Calculated properties

Task: estimate the DFT-r2SCAN result for Ag3ZnAl4 (space group #71).
Answer: number of electrons in occupied 4d states per Ag atom 9.7, centroid of the occupied Ag 4d PDOS (EF = 0) -6.04 eV, number of electrons in occupied 3d states per Zn atom 10, centroid of the occupied Zn 3d PDOS (EF = 0) -7.89 eV, number of electrons in occupied 3p states per Al atom 2.4 and centroid of the occupied Al 3p PDOS (EF = 0) -3.89 eV

Task: estimate the r2SCAN+rVV10 result for Cs5AsSe4Cl2 (space group #38).
Answer: shortest As–Se bond length 2.31 Å and shortest Cs–Cl bond length 3.45 Å

Task: estimate the mBEEF result for the (110) surface of Zn3Al (space group P4/mmm) (7.8 Å film).
Answer: electronic DOS in a window of about ±0.2 eV centered on the Fermi energy 0.389 states/eV per atom

Task: estimate the r2SCAN+rVV10 with HSE06 band edges result for a Cu vacancy defect (Vac_Cu) in sulvanite Cu3NbTe4 (space group #215).
Answer: acceptor ionization energy (0/-1) 0.09 eV and (0/-1) charge transition level below the CBM 1.43 eV

Q: What does r2SCAN+rVV10 give for Fr2TlBr4 (space group #139)?
A: The E_f is -1.5 eV atom⁻¹.

Q: What does r2SCAN+rVV10 give for zinc tin diarsenide (ZnSnAs2) (space group #115)?
A: The ΔE(VB1–VB2) is 0.00 eV.

Q: What does DFT-r2SCAN give for CoNi8Sn2S2 (space group #119)?
A: The Co-site μ_spin magnitude (incl. SOC) is 1.66 Bohr magnetons.

When DyFeO3 (Pnma) is measured, a = 5.304, b = 5.598, c = 7.624 Å (orthorhombic perovskite, powder, 300 K, Pbnm setting, x-ray diffraction, on the paper's own axes).
Task: estimate the r2SCAN+rVV10 result for dysprosium ferrite orthoferrite.
Answer: lattice constant a 5.588 Å, unit-cell parameter b 7.559 Å and c 5.238 Å

Task: estimate the PET-OMAD-S+D3(BJ) (machine-learned potential) result for Li2AgAuZrS4 (space group I222).
Answer: E_f -1.0 eV atom⁻¹

Q: What does r2SCAN+rVV10 with HSE06 band edges give for Fm-3m Al(100) on I-42d ZnSnSb2(100) (remark: this method failed a lab check: a barrier's change between two metals on one substrate)?
A: The Schottky barrier height for electrons is 0.299 eV and the Schottky barrier height for holes is 0.0636 eV.

Q: What does r2SCAN+U give for ZnNi2F6 (space group #136) (at a temperature of 300 K)?
A: The percentage ratio of third-order to harmonic forces under classical thermal sampling is 21, the percentage contribution of four-phonon processes to the scattering of heat-carrying phonons is 9 and the 100 × κC/(κP + κC) is 6.

Q: What does DFT-r2SCAN give for TlRa2SbO6 (space group #225)?
A: The average volume of thallium atoms by Bader partitioning is 14.6 Å³, the average volume of radium atoms by Bader partitioning is 25.2 Å³, the average volume of antimony atoms by Bader partitioning is 8.9 Å³ and the average volume of oxygen atoms by Bader partitioning is 13.4 Å³.

Q: What does DFT-HSE06 give for the H–H complex (H_i–H_i) in hafnium(IV) silicate (HfSiO4) (space group #141)?
A: The metastable (+2/+1) charge transition level above the VBM is 5.97 eV, the metastable (+2/+1) charge transition level below the CBM is 1.27 eV, the metastable (+1/0) charge transition level above the VBM is 1.73 eV, the metastable donor ionization energy (+1/0) is 5.51 eV, the metastable acceptor ionization energy (0/-1) is 7.19 eV and the metastable (0/-1) charge transition level below the CBM is 0.05 eV.

Q: What does DFT-r2SCAN give for LaIrO4 (space group #14)?
A: The E_f is -2.0 eV atom⁻¹.

Q: What does DFT-r2SCAN give for Ca5Si2O8(CO3) (space group #14)?
A: The mh* along c is 1.4 m₀ and the hole effective mass along b is 40 m₀.

Task: estimate the PET-OMat-S (machine-learned potential) result for Al2SbAs (space group #115) (2/2 superlattice).
Answer: E_f -0.3 eV atom⁻¹

Task: estimate the DFT-HSE06 result for Se substituting for Si at the interface between GaP and the Si(001) substrate (1.69·10¹⁴ at./cm²).
Answer: interface segregation energy E_seg with respect to bulk Si -0.17 eV

Task: estimate the r2SCAN+rVV10 result for In2PbTe(105) (space group #122).
Answer: surface energy 0.5 J m⁻²

Q: What does DFT-r2SCAN give for Cu2ZnIn2S5 (space group #8)?
A: The vibrational Helmholtz free energy at 50 K is 35 meV atom⁻¹, the vibrational Helmholtz free energy at 100 K is 31 meV atom⁻¹, the vibrational Helmholtz free energy at 200 K is 12 meV atom⁻¹, the vibrational Helmholtz free energy at 298 K is -17 meV atom⁻¹, the vibrational Helmholtz free energy at 600 K is -147 meV atom⁻¹ and the vibrational Helmholtz free energy at 1000 K is -380 meV atom⁻¹.

Measurements on PdSe2 (Pbca) find a volume of 21.20 Å³/atom (diffraction).
Q: What does DFT-HSE06 give for 1T-palladium diselenide?
A: The mean atomic volume is 20 Å³ per atom.

Q: What does DFT-r2SCAN give for Mn replacing Pt (Mn_Pt) in PtTe (space group #194) (substituted fraction x = 1/16)?
A: The lattice constant a is 4.252 Å, the c is 5.620 Å, the ⟨dNN⟩ (dopant site, 8-fold coordination) is 2.854 Å and the volume change per atom is 0.602 %.

Q: What does DFT-r2SCAN give for the (01-12) surface of SrCaF4 (space group R-3m) (ending in 2 F over SrCa)?
A: The surface energy is 0.4 J m⁻².

Q: What does DFT-r2SCAN give for MgSn (space group #166)?
A: The density of states at the Fermi level with spin-orbit coupling is 0.26 per eV per atom.

Task: estimate the HSE06 with spin–orbit coupling result for In0.125Ga0.875N/Al0.1875Ga0.8125N on GaN(0001) (remark: this method failed a lab check: barrier for holes).
Answer: valence-band offset (first layer minus the second layer) 0.275 eV

Q: What does DFT-r2SCAN give for Y3IrS2 (space group I4/mmm)?
A: The density of states at the Fermi energy is 0.63 per eV per atom.

Measurements on Cu2O(SO4) (C2/m) find a formation enthalpy of -223.8 kcal/mol, or -1.213 eV/atom (single crystal, 298 K).
Q: What does vdW-DF2 give for dolerophanite (copper(II) oxysulfate)?
A: The E_f is -1.0 eV atom⁻¹.

Task: estimate the DFT-r2SCAN result for Au2ScO4 (space group C2/c).
Answer: stiffness matrix element C11 254 GPa, stiffness matrix element C12 121 GPa, stiffness matrix element C13 140 GPa, stiffness matrix element C22 222 GPa, stiffness matrix element C23 116 GPa and stiffness matrix element C33 261 GPa

Task: estimate the AM05 result for VTaNbC3 (space group #99).
Answer: mean atomic volume 10 Å³ per atom

Q: What does SCAN0 give for SnSi3 (space group #1)?
A: The calculated energy band gap is 1.9 eV.

Task: estimate the r2SCAN+rVV10 result for Ag3Bi3MnSe8 (space group #166).
Answer: electric field gradient Vzz at Ag -0.95 ×10²¹ V/m², η of the EFG at Ag 0.36, electric field gradient Vzz at Bi 3.36 ×10²¹ V/m², η of the EFG at Bi 0.06, Bi quadrupolar coupling magnitude 34.3 MHz and frequency of the uppermost Bi NQR line 5.71 MHz

Q: What does DFT-PBEsol give for Sc4TaNbCo6 (space group #139)?
A: The E_f is -0.3 eV atom⁻¹.

Q: What does DFT-r2SCAN give for Ca2RhAu (space group #123)?
A: The worst-axis resistivity scaling figure of merit ρ0 × λ is 23.4 ×10⁻¹⁶ Ω m².